* PdP2 [C2/c]: HSE06 theoretical E_g 1.00 eV; vs measured: band gap 0.65 eV
* La3AsS3 [P2_1/m], uniaxial [001] strain of +1.6%, laterally clamped: PBEsol theoretical E_g 0.21 eV
* TiIrZnAl [F-43m]: HSE06 theoretical E_g 0.71 eV
* NaAgO [I4/mmm]: HSE06 theoretical E_g 2.42 eV
* Zr6NbRh5 [Immm], (001) surface, 6.9 Å film: HSE06 theoretical E_g 0.00 eV
* Ba3Sr5MnTi7O24 [Cm]: HSE06 theoretical E_g 3.17 eV
* zinc-blende CdSe [F-43m]: r2SCAN theoretical E_g 1.02 eV; vs measured: band gap 1.7 eV (sphalerite, 300 K, direct)
* FeRh2Ge, (100)-cut slab, thickness t ≈ 8 Å (ordered-cell indices): HSE06 theoretical E_g 0.00 eV
* TaIr3Ga2 [P4/mmm], at 5 GPa: r2SCAN+SOC theoretical E_g 0.00 eV
* K2CrPu3O12 [C2/m]: HSE06 theoretical E_g 1.95 eV
* CaCuP [I4_1md]: HSE06 theoretical E_g 0.11 eV; vs measured: CaCuP (hexagonal, planar Cu-P sheets, P63/mmc): band gap 0.9 eV (film, optical transmission and reflection)
* NaNd2IrO6 [P21/c]: HSE06 (remark: 4f levels left out) theoretical E_g 1.59 eV
* Si7C [Pmm2], -1.6% strain applied along the [100] axis: HSE06 theoretical E_g 0.00 eV
* Tl2FeCrF6 [I4/mmm]: HSE06 theoretical E_g 2.72 eV
* LaPdInGa2 [Imm2], +4.5% biaxial strain in the (100) plane, other dimensions held: vdW-DF-C09 theoretical E_g 0.00 eV
* Rb3NpGe2O8 [C2/m]: HSE06 theoretical E_g 3.23 eV
* CrMnP2 [Pmc2_1]: HSE06 theoretical E_g 0.00 eV
* Ni2VS3 [P2_1/m]: HSE06 theoretical E_g 0.00 eV
* Mg2Pb2SnSe5 [I4/mmm], at p = 4 GPa: HSE06 theoretical E_g 0.32 eV
* Nb2CSe2 [R-3m]: LDA theoretical E_g 0.00 eV
* ScZr2Fe [Imm2]: r2SCAN theoretical E_g 0.00 eV
* Hf3Ni3Ge2Si [P-62m], under biaxial strain of +3.6% in the (10-10) plane: HSE06 theoretical E_g 0.00 eV
* ordered Ge1.5Si1.5C [Pm], under biaxial strain of +1% in the (001) plane: HSE06 theoretical E_g 0.00 eV
* Eu2CdAs2 [Cmc2_1]: r2SCAN+rVV10 theoretical E_g 0.00 eV
* LiVCoAl [F-43m], +2.4% biaxial strain in (001), no Poisson relaxation: HSE06 theoretical E_g 0.89 eV
* Rb3PmSm2S6 [C2/m]: r2SCAN+rVV10 (remark: 4f levels left out) theoretical E_g 2.54 eV
* Cs3NaMoWO8 [P3m1], +1% biaxial strain in (0001), no Poisson relaxation: RS-DDH theoretical E_g 7.95 eV
* Tl3La2NpSe6 [C2/m]: HSE06 theoretical E_g 2.00 eV
* CaBiO3 [P2_1/c]: DD-RSH-CAM with spin-orbit coupling theoretical E_g 1.87 eV
* C8H28F6N2O4V2 [P-1], at p = 2 GPa: DD-r2SCANH theoretical E_g 8.07 eV
* Ba4AgAuO4F2 [C2/m]: GW (G0W0 from r2SCAN) theoretical E_g 3.84 eV
* La3CuZrS7 [P6_3], under biaxial strain of -1.2% in the (10-10) plane: vdW-DF-C09 theoretical E_g 1.88 eV